{"compound": "FeSnF₄", "space_group": "I4, No. 79", "method": "r2SCAN+U", "remark": "the magnetic order is undecided", "magnetic moment [μB per atom]": 0.67}
{"compound": "Na3Tm5Ag2Te10", "space_group": "P-3m1", "method": "HSEsol", "density [g/cm³]": 6.92, "decomposition energy ΔEd (compound minus competing phases) [meV per atom]": 9}
{"compound": "EuCr₂SiB₅", "space_group": "Imm2, No. 44", "method": "PBE", "density [g/cm³]": 6.04, "decomposition energy ΔEd (compound minus competing phases) [meV per atom]": 163, "crystal binding energy relative to isolated atoms [eV per atom]": 5.46, "density of states at the Fermi energy [per eV per atom]": 0.40}
{"compound": "2H-barium manganite", "space_group": "P6₃/mmc, No. 194", "method": "r2SCAN+U+rVV10", "volume [Å³/atom]": 13.5, "measured": "volume = 13.54 Å³/atom (diffraction)"}
{"compound": "NaBiTi₂O₆ (sodium bismuth titanate)", "space_group": "P1, No. 1", "method": "r2SCAN, of the electrons alone, at long wavelengths", "refractive index (RI)": 2.415, "birefringence Δn": 0.108, "measured": "Na0.5Bi0.5TiO3 (alloy, R3c): refractive index = 2.346 (film, at 2066 nm, ellipsometry)"}
{"compound": "Sc3Ni", "space_group": "P6322", "method": "PBE", "computed band gap [eV]": 0.00}
{"compound": "NaBeP", "space_group": "P6₃/mmc, No. 194", "system": "temperature: 300", "method": "r²SCAN", "lattice contribution to the thermal conductivity at 300 K, maximized over direction (Boltzmann equation, r2SCAN functional) [W m-1 K-1]": 21.06, "Tr(κL)/3 of the isotopically pure material at 300 K (BTE, r2SCAN functional) [W m-1 K-1]": 15.81, "four-phonon (4ph) share of scattering among the phonons responsible for heat transport at 300 K from the Peierls–Boltzmann equation in r2SCAN [%]": 24, "r2SCAN BTE mean free path Λ50 at 50% thermal conductivity accumulation at 300 K [nm]": 21.0}
{"compound": "rhombohedral barium titanate", "space_group": "R3m, No. 160", "system": "+0.5% (0001) biaxial strain", "method": "PET-OMAD-S+D3(BJ) (machine-learned potential)", "energy relative to the unstrained structure [meV per atom]": 0.663, "avg. in-plane stress (+ = tension) [GPa]": 1.700}
{"compound": "Ba2SnTiO6", "space_group": "P4/mmm", "method": "MACE-MPA-0 (machine-learned potential)", "volume [Å³/atom]": 13.8}
{"compound": "Ca₃N", "space_group": "P6₃/mcm, No. 193", "method": "r2SCAN+rVV10", "magnetic moment [μB per atom]": 0.00}
{"compound": "KNa₂TlBr₄", "space_group": "Imma, No. 74", "method": "r2SCAN+rVV10", "Tl s-orbital contribution to the top of the valence band [%]": 27}
{"compound": "Na₃NbO₄ (sodium orthoniobate)", "space_group": "I4̄3m, No. 217", "method": "r2SCAN, of the electrons alone, at long wavelengths", "refractive index (RI)": 1.732, "birefringence Δn": 0.000}
{"compound": "rock salt magnesium sulfide", "space_group": "Fm3̄m, No. 225", "system": "at 10 GPa", "method": "revTPSS", "me* [m₀]": 0.35}
{"compound": "ZnMnTi2O6", "space_group": "R3", "method": "r²SCAN", "volume [Å³/atom]": 10.5}
{"compound": "LaBiO₂Se", "space_group": "I4mm, No. 107", "method": "r²SCAN", "static dielectric constant": 41.7}
{"compound": "Ho₂AlSn₂", "space_group": "P4/mbm, No. 127", "method": "a learned potential, quasi-harmonic to first order, on a structure that the potential relaxed and DFT didn't", "mean linear thermal expansivity at 300 K calculated with a machine-learned force field (MLFF) [×10⁻⁶ K⁻¹]": 17.7, "average Grüneisen parameter at 300 K from a machine-learning potential": 2.19, "(∂P/∂T)_V at 300 K from a machine-learned interatomic potential [MPa/K]": 3.61, "linear thermal expansion coefficient along the a axis at 300 K from a machine-learning potential [×10⁻⁶ K⁻¹]": 20.7, "MLIP-predicted axial thermal expansion coefficient αb at 300 K [×10⁻⁶ K⁻¹]": 20.7, "thermal expansion coefficient along the c axis at 300 K from a machine-learned potential [×10⁻⁶ K⁻¹]": 11.7}
{"compound": "Ge: germanium with 2 C and 1 N added, and 4 Ge removed, in charge state −1, structure a82797", "method": "PBEsol", "energy relative to the starting structure [eV]": 0.48}
{"compound": "HfSiO4", "space_group": "I41/amd", "method": "HSE06", "computed min. direct gap [eV]": 7.677}
{"compound": "LuYAl2O6", "space_group": "P21/m", "method": "PBE", "heat of formation [eV per atom]": -3.27}
{"compound": "beta-cobalt aluminide", "system": "-1% (001) biaxial strain", "method": "r²SCAN", "in-plane ρ0 × λ (⊥ c) [10⁻¹⁶ Ω m²]": 20.98, "ρλ figure of merit for c-axis transport [10⁻¹⁶ Ω m²]": 17.09, "energy relative to the unstrained structure [meV per atom]": 2.801, "avg. in-plane stress (+ = tension) [GPa]": -3.760}
{"compound": "hexagonal La2O3", "space_group": "P-3m1", "system": "-2.4% uniaxial strain along [0001]", "method": "PBEsol", "remark": "without LO-TO splitting", "highest-frequency Γ mode without LO–TO splitting [cm⁻¹]": 443, "measured": "unstrained La2O3 (P-3m1): highest zone-centre phonon = 408 cm⁻¹ (single crystal, Raman spectroscopy)"}
{"compound": "ZrHfMn", "space_group": "Imma, No. 74", "method": "PBEsol", "remark": "doubtful: it includes the strain energy of another functional's geometry", "heat of formation [eV per atom]": -0.03}
{"compound": "TiCCl₄F₄", "space_group": "P1̄, No. 2", "method": "r2SCAN+rVV10", "E_latt [kJ mol⁻¹]": 138.2}
{"compound": "PbBeSiO4", "space_group": "P63", "method": "PBE", "density [g/cm³]": 5.62, "decomposition energy ΔEd (compound minus competing phases) [meV per atom]": -3, "crystal binding energy relative to isolated atoms [eV per atom]": 5.72}
{"compound": "NiTeSe", "space_group": "P3m1, No. 156", "method": "PBE", "density [g/cm³]": 7.09, "decomposition energy ΔEd (compound minus competing phases) [meV per atom]": 0, "crystal binding energy relative to isolated atoms [eV per atom]": 3.51, "density of states at the Fermi energy [per eV per atom]": 0.45, "measured": "NiTeSe (kitkaite, P-3m1): density = 7.19 g/cm³ (calculated from cell)"}
{"compound": "La₂CoRhO₆", "space_group": "C2/m, No. 12", "method": "r2SCAN+U", "magnetic moment [μB per atom]": 0.40}
{"compound": "C15 HfZn2", "space_group": "Fd-3m", "system": "+0.8% biaxial strain in the (001) plane", "method": "revPBE", "volume [Å³/atom]": 17.1, "measured": "unstrained HfZn2 (Fd-3m): volume = 16.34 Å³/atom (diffraction)"}
{"compound": "cubic lanthanum dihydride", "system": "+2% (001) biaxial strain", "method": "r²SCAN", "in-plane ρ0 × λ (⊥ c) [10⁻¹⁶ Ω m²]": 17.99, "ρλ figure of merit for c-axis transport [10⁻¹⁶ Ω m²]": 16.71, "energy relative to the unstrained structure [meV per atom]": 3.322, "avg. in-plane stress (+ = tension) [GPa]": 1.785}
{"compound": "Th2Tc3Ga", "space_group": "Cmcm", "method": "linear response in PBEsol", "λ": 0.89}
{"compound": "SrHgTl", "space_group": "P6₃mc, No. 186", "method": "r²SCAN", "volume [Å³/atom]": 29.8}
{"compound": "TiVC2", "space_group": "P4/mmm", "method": "PBEsol", "orientationally averaged ρλ figure of merit [10⁻¹⁶ Ω m²]": 9.377, "in-plane ρ0 × λ (⊥ c) [10⁻¹⁶ Ω m²]": 10.15, "ρλ figure of merit for c-axis transport [10⁻¹⁶ Ω m²]": 8.133, "νH": 0.206, "isotropic aggregate VP [km s⁻¹]": 10.32, "polycrystalline shear wave velocity [km s⁻¹]": 6.278}
{"compound": "CoFe₂V₃O₈", "space_group": "R3̄m, No. 166", "method": "r²SCAN", "highest magnetic moment on any atom [μ_B]": 3.48, "saturation magnetization [T]": 0.00, "energy change from FM to the most stable non-FM ordering [meV per magnetic atom]": -192}